Q: What does r²SCAN+rVV10 give for hexagonal Ti3Se4(11-20) on an orthorhombic Cs2Se3(110) substrate?
A: The shortest film–substrate distance is 2.58 Å and the potential step due to the interface dipole is 1.31 eV.

Task: estimate the r²SCAN result for Co2 Si1 (Pbcm, No. 57).
Answer: mean atomic volume 10.9 A^3/atom
Measurements on Co2 Si1 (Pnma) find a volume of 10.89 Å³/atom (diffraction).

Task: estimate the an optimally tuned hybrid result for layered LiCoO2 (R-3m) (on the r2SCAN+U structure).
Answer: computed smallest direct band-gap energy E_g,dir 2.94 eV

Q: What does r²SCAN give for Hf2 In1 Ta1 (P4/mmm, No. 123)?
A: The interband part of Im ε(ω) at a photon energy of 0.5 eV is 26, the interband part of Im ε(ω) at a photon energy of 0.75 eV is 26, the interband part of Im ε(ω) at a photon energy of 1 eV is 23, the interband part of Im ε(ω) at a photon energy of 1.25 eV is 19, the interband part of Im ε(ω) at a photon energy of 1.5 eV is 16 and the interband part of Im ε(ω) at a photon energy of 2 eV is 17.

Task: estimate the r²SCAN result for Au1 Ca1 Pd1 Y1 (F-43m, No. 216).
Answer: 3d-projected local density of states at the Fermi level per eV per calcium atom 0.35, 4d-projected local density of states at the Fermi level per eV per yttrium atom 0.90, 4d-projected local density of states at the Fermi level per eV per palladium atom 0.15 and 5d-projected local density of states at the Fermi level per eV per gold atom 0.065

Task: estimate the MACE-MPA-0 (machine-learned potential) result for Co3 Fe1 Pd3 (R3m, No. 160) (remark: without LO-TO splitting).
Answer: highest phonon wavenumber at q = 0 (without LO–TO splitting) 230 cm^-1

Task: estimate the r²SCAN result for the (001) As4 S3 Sc8 surface (C2/m, No. 12) (Sc4AsS3 termination above Sc4As3).
Answer: vacuum work function 3.07 eV

Task: estimate the r²SCAN result for Hf1 Mn4 Zn1 (F-43m, No. 216) (remark: metallic, and in good metals electrons carry most of the heat).
Answer: B/G 0.97, compressional wave velocity 4.19 km s⁻¹, speed of sound (transverse waves) 2.76 km s⁻¹, mean acoustic wave velocity 3.02 km s⁻¹, T_Debye 367 K and glass limit of κ_lat 0.90 W/mK

Task: estimate the r²SCAN+rVV10 result for Cl6 Na1 Sc1 Tl2 (P21/c, No. 14).
Answer: average Bader volume of Na 8.6 Å3, average Bader volume of Tl 31.0 Å3, average Bader volume of Sc 9.5 Å3 and average Bader volume of Cl 30.5 Å3

Task: estimate the r²SCAN result for Ca4Hg3Sb (I4/mmm).
Answer: N(E_F) with SOC 0.32 per eV per atom

Q: What does r²SCAN+rVV10 give for Ga1 Na1 Se4 Zn2 (I-42m, No. 121)?
A: The n-type DOS effective mass is 0.16 m_e, the electron effective density of states (Nc) at 300 K is 1.6e+18 cm⁻³, the energy of the next conduction band above the lowest one is 1.42 eV, the hole effective mass is 0.82 m_e, the hole DOS effective mass is 0.93 m_e and the effective density of states in the valence band at 300 K is 2.2e+19 cm⁻³.

Task: estimate the r²SCAN result for Ga1 Mn1 Ni2 (I4/mmm, No. 139).
Answer: absorption cross section per unit volume of a small sphere in water from 400 to 700 nm 20 μm²/μm³ and absorption cross section per unit volume of a small sphere in water from 700 to 1350 nm 7.7 μm²/μm³

Task: estimate the r²SCAN result for O6 Ru2 Zn1 (P321, No. 150) (at 300 K).
Answer: lattice component of thermal conductivity (κ_l) 11 W/mK, κ_lat without phonon-isotope scattering 11 W/mK, lattice thermal conductivity at a grain size of 100 nm 5.7 W/mK, phononic thermal diffusivity 3.5 mm²/s, constant-volume volumetric heat capacity ρc_v 3.07 MJ/(m³ K) and anharmonic phonon linewidth as a percentage of phonon frequency (weighted by heat capacity) 1.6

Task: estimate the r²SCAN+U result for a random alloy of GdFe0.75Ti0.25O3 (Pnma, No. 62).
Answer: mean nearest-neighbor Ti–O bond distance 1.97 Å and mean nearest-neighbor Fe–O bond distance 2.06 Å

Q: What does r²SCAN give for Ag5 Zn1 (Cm, No. 8)?
A: The 4d-projected local density of states at the Fermi level per eV per silver atom is 0.037 and the 3d-projected local density of states at the Fermi level per eV per zinc atom is 0.004.

Q: What does r²SCAN give for YMg11Rh (C2/m)?
A: The main component V_zz of the EFG tensor at Y is -1.72 ×10²¹ V/m², the η of the EFG at Y is 0.45, the main component V_zz of the EFG tensor at Rh is -1.36 ×10²¹ V/m² and the η of the EFG at Rh is 0.33.

Q: What does r²SCAN give for Cu1 O14 S2 Te2 Y2 (P-1, No. 2) (at 600 K)?
A: The lattice thermal conductivity along the a axis within a single 100 nm grain is 1.5 W/mK, the b-axis lattice thermal conductivity of a single 100 nm grain is 0.99 W/mK and the κ_L ∥ c (within one 100 nm grain) is 1.1 W/mK.

Q: What does optB86b-vdW give for Cd3 Pb1 S1 Se3 (Cm, No. 8) (remark: doubtful: it includes the strain energy of another functional's geometry)?
A: The ΔH_mix relative to PbCd3S4 (Cm) and PbCd3Se4 (Cm) is -1.718 meV atom⁻¹.

Task: estimate the r²SCAN result for Y3Ni8Ir (R-3m).
Answer: NN Ni–Ni separation 2.41 Å, shortest Ni–Ir distance 2.60 Å and shortest Y–Ni distance 2.85 Å

Task: estimate the r²SCAN result for Ni2VSe4 (P-42m).
Answer: mean-field estimate of the ordering temperature 434 K, Curie-Weiss temperature θ_CW 316 K and bandwidth of the spin-wave dispersion 370 meV

Task: estimate the r²SCAN+rVV10 shifted to the HSE06 gap result for H1 K1 Se1 (R3m, No. 160).
Answer: photon energy hν at the 1 per micron onset of direct absorption 3.81 eV, computed absorption onset relative to the band gap 0.02 eV, photon energy hν at the 10 per micron onset of direct absorption 4.83 eV, absorption coefficient at 589 nm from direct transitions 0.00 per μm and photovoltaic efficiency limit of a 0.5 μm film from direct optical transitions 0.2 %

Task: estimate the r²SCAN result for Np3PN6 (Cmc21).
Answer: effective mass of electrons along the crystallographic b axis 1.6 m_e, effective electron mass in the a direction 2.0 m_e and m_e*[001] 6.2 m_e

Task: estimate the r²SCAN+U+rVV10 result for RbCaCoCl5 (C2/c).
Answer: ΔE_f -1.97 eV atom⁻¹

Task: estimate the r²SCAN result for As2 Sr1 V2 (I4/mmm, No. 139).
Answer: absorption cross section per unit volume of a small sphere in water from 400 to 700 nm 14 μm²/μm³ and absorption cross section per unit volume of a small sphere in water from 700 to 1350 nm 9.0 μm²/μm³